DFT results

AlB2-type YB$_{2}$, +1% [11$\bar{2}$0] uniaxial strain by MACE-MPA-0 (machine-learned potential) -> cell volume per atom 12.0 Å^3/atom; vs experiment: unstrained YB2 (P6/mmm): volume = 11.98 Å³/atom (diffraction)
B2NP (P3m1), +0.8% uniaxial strain along [1-100] by HSE06@PBE -> calculated smallest valence-to-conduction band gap at the same k-point 1.746 eV
Y$_{2}$GeI$_{2}$ (No. 166) by r2SCAN+D4, averaged at 300 K -> direction-averaged hole mass 0.97 mₑ
LuLaF$_{6}$ (No. 26) by DFT (r2SCAN) -> ΔE$_{f}$ -4.41 eV/atom
hexagonal LaBr$_{3}$ by DFT (r2SCAN) -> calculated minimum direct band gap 3.56 eV; vs experiment: optical gap = 5.4 eV (10 K, synchrotron luminescence excitation spectra)
GaAlBAs3 (P3m1), +3% biaxial strain in the (11-20) plane, other dimensions held by HSE03 -> calculated smallest valence-to-conduction band gap at the same k-point 0.484 eV
PtSnS$_{2}$Se$_{2}$ (No. 12), 2D sheet, 1 layer thick by PBE+D3(BJ) -> cleaving energy 0.36 J m⁻²
Pd$_{7}$Cs$_{2}$Sb$_{2}$ (No. 150) by r2SCAN+rVV10 -> cell volume per atom 28.2 Å^3/atom